DFT results

Calculations on ZrNiAg2 (space group P4/nmm) with DFT (r2SCAN) yield a density of 9.15 g/cm³, an energy above competing phases of 116 meV/atom, a cohesive energy of 4.13 eV/atom and a states at Fermi level of 0.69 per eV per atom.
Calculations on MnFe2PdNi2 (space group Pmmm, orthorhombic) (under 3 GPa pressure) with DFT (PBEsol) yield a longest distance from Pd to its first shell of neighbours of 2.589 Å and a change in volume of -1.550 %.
With DFT (PBEsol), we obtain for the (100) surface of In2TiO3 (space group Pnma) (17.9 Å film) a surface energy of 0.35 J/m².
Calculations on the (110) surface of TaW3 (space group Cmcm) (ending in TaW over 2 W) with DFT (r2SCAN) yield an outer atoms move out from slab middle (W) of -0.19 Å and an outer atoms move out from slab middle (Ta) of -0.10 Å.
With DFT-LDA, we obtain for MnCoNbSi2 (space group I-4m2) (remark: not the ground state; doubtful) a transverse speed of sound in a polycrystal of 3.260 km/s and an elastic Debye temperature of 469.2 K.
Calculations on Ag2CuRhCl6 (space group P1, triclinic) with r2SCAN+rVV10 shifted to the HSE06 gap yield a refractive index at long wavelengths of 2.29, an electronic permittivity of 5.25, a refractive index at 589 nm of 2.57, a birefringence at long wavelengths of 0.123, a birefringence at 589 nm of 0.259 and an onset of direct absorption at 1 per μm of 2.45 eV.
With BLYP, we obtain for a (110)-oriented surface of TiTaNbIr (space group F-43m, cubic) (d_slab = 8.9 Å) a work function of 4.07 eV.
As measured, CaGeO3 (orthorhombic perovskite, Pnma) has a bulk modulus of 194 GPa (single crystal, high-pressure single-crystal X-ray diffraction). As measured, CaGeO3 (perovskite, Pnma) has a shear modulus of 109 GPa (isotropic aggregate) and a density of 5.17 g/cm³. Calculations on CaGeO3 (space group C2/c, monoclinic) with DFT (r2SCAN) yield a shear modulus of 41.1 GPa, a Young's modulus of 108 GPa, a Poisson ratio of 0.31, a density of 3.98 g/cm³, a hydrostatic bulk modulus of 91.7 GPa and a universal anisotropy index of 1.7.
Calculations on Hf4Al3 (space group P6/mmm, hexagonal) with DFT (r2SCAN) yield an interband ε2 (3 eV) of 13 and an interband ε2 (5 eV) of 8.8.
Calculations on Ag2Zn(CO3)2 (space group R-3, rhombohedral) with r2SCAN with spin–orbit coupling yield a valence spin splitting of 0.00 meV, a valence spin splitting coefficient α of 0.00 eV Å, a conduction spin splitting of 0.00 meV and a conduction spin splitting coefficient α of 0.00 eV Å.
With r2SCAN+rVV10, we obtain for the (011) surface of BaTeSe3 (space group Pnma) (ending in half a plane of Te over Se) a tensile surface stress averaged over directions of 0.6 N/m.
With DFT (r2SCAN), we obtain for ordered SnSb0.5As0.5 (space group R-3m, rhombohedral) a bulk modulus of 64 GPa.
With r2SCAN+rVV10 with HSE06 band edges, we obtain for K3As(0001) covered by AlInP2(100) [zincblende (110)] a valence offset (film less substrate) of -1.04 eV and a conduction offset (film less substrate) of 0.420 eV.
Calculations on Mg2MnN3 (space group Cmc2_1, orthorhombic) with r2SCAN and HSE06 yield an electronic permittivity of 6.41, an ionic permittivity of 6.55, a refractive index of 2.53, a birefringence of 0.189, a reflectance below the gap of 0.188 and an electronic polarisability of 10.8 Å³ per formula unit.
With DFT (r2SCAN), we obtain for Sc2CoIn (space group P4/mmm, tetragonal) an elastic constant (C11) of 143 GPa, an elastic constant (C12) of 42.8 GPa, an elastic constant (C13) of 67.9 GPa, an elastic constant (C33) of 120 GPa, an elastic constant (C44) of 71.7 GPa and an elastic constant (C66) of 63.3 GPa.
Calculations on Ba3TiSn2O9 (space group P-3m1, trigonal) with DFT (r2SCAN) yield an isochoric specific heat at 298 K of 0.365 J/(g K).
Calculations on Cu6ZnFe2Sn3S12 (space group I-4, tetragonal) with DFT (r2SCAN) yield a distance to the next valence band of its spin of 0.00 eV.
With r2SCAN+U, we obtain for CuNiO2 (space group C2/m, monoclinic) a largest atomic moment of 1.64 μB, a magnetisation of 0.00 T and a lead of parallel spins over the best other order of -110 meV per magnetic atom.
Calculations on Ca2Pt3CuAs4 (space group P-4m2, tetragonal) with DFT (r2SCAN) yield an energy of formation of -0.75 eV per atom.
With DFT (r2SCAN), we obtain for Ti4AlC2P (space group P-6m2) a mean Bader charge (Ti) of 1.54 e, a mean Bader charge (Al) of -0.83 e, a mean Bader charge (C) of -2.02 e and a mean Bader charge (P) of -1.30 e.
With r2SCAN+rVV10, we obtain for MgCdTeSe (space group I212121) a hole mass (along b) of 0.61 m_e, a hole mass (along a) of 0.64 m_e and a hole mass (along c) of 1.1 m_e.
In experiments on Mg3N2 (Ia-3), the band gap is 2.8 eV. With DFT (r2SCAN), we obtain for Mg3N2 (space group C2/m, monoclinic) a theoretical least direct gap of 1.37 eV.
With derived from Berry phases for the Born charges (r2SCAN+U), we obtain for CuFe2InSe4 (space group I-42m, tetragonal) a mean Born charge of In of 2.71 e.
Calculations on ordered Rb1.5K0.5F3 (space group C2/m, monoclinic) with DFT (r2SCAN) yield an electron density of states mass of 20 m_e, an effective density of conduction states at 300 K of 2.3e+21 per cm³, a distance to the next conduction band of its spin of 4.58 eV, a hole mass of 3.9 m_e, a hole density of states mass of 18 m_e and an effective density of valence states at 300 K of 2e+21 per cm³.
Calculations on an O vacancy next to a B-for-Be substitution in wurtzite BeO (space group P6_3mc, hexagonal) with hybrid DFT (HSE06) (remark: B_Be–v_O can rearrange into a lower defect; shallow levels aren't counted) yield a highest stable charge of 3 e.
With DFT-LDA, we obtain for chalcopyrite LiInTe2 a highest zone-centre vibration of the computed cell of 358.4 cm⁻¹.
With r2SCAN+rVV10 with HSE06 band edges, we obtain for a F-for-Te substitution in ZnAl2Te4 (space group I-4, tetragonal) (growth conditions giving the lowest defect formation energy) a formation energy with Fermi level at valence band top (charge +1) of 0.80 eV, a formation energy with Fermi level at valence band top (charge 0) of 2.57 eV and a formation energy with Fermi level at valence band top (charge -1) of 3.52 eV.
Calculations on a (11-1)-oriented surface of La4Al2O9 (space group P2_1/c, monoclinic) (slab: large) with the study of adsorption in HSE06+D4 (starting from r2SCAN's structures) yield an adsorption energy of OH by HSE06+D4 of -0.28 eV.
With r2SCAN with spin–orbit coupling, we obtain for ordered Hg0.5Cd0.5S (space group P-4m2, tetragonal) (remark: The undoped crystal's own electrons and holes change the coefficient by 10 μV/K or more up to 10¹⁸ per cm³ at 600 K and up to 10¹⁹ at 900 K, and the second set's often at heavier doping and lower temperature too. Those values, of which some even have their sign reversed, hang on the gap, and on giving electrons and holes the same relaxation time. r2SCAN usually makes a gap too narrow. HSE06 gives these bands a gap of 1.22 eV) a undoped conductivity over relaxation time (600 K) of 0.012 ×10¹⁸ per Ω m s and a undoped conductivity over relaxation time (900 K) of 0.16 ×10¹⁸ per Ω m s.
Experimentally, Li6Si2O7 (P-421m) has a volume of 9.68 Å³/atom (diffraction). Calculations on Li6Si2O7 (space group P-42_1m, tetragonal) with hybrid DFT (HSE06) yield a volume of 9.6 Å³ per atom.
With DFT (r2SCAN), we obtain for WMnPt2 (space group P4/mmm) a field gradient's asymmetry (W) of 0.00, a field gradient Vzz (Mn) of -0.99 ×10²¹ V/m², a field gradient's asymmetry (Mn) of 0.00, a quadrupole coupling size (Mn) of 7.88 MHz and a highest NQR line (Mn) of 2.36 MHz.
With r2SCAN+rVV10, we obtain for C8H20N14Ni (space group P-1, triclinic) an energy above hull of 190 meV/atom, a cohesive energy of 4.26 eV/atom and a density of 1.80 g/cm³.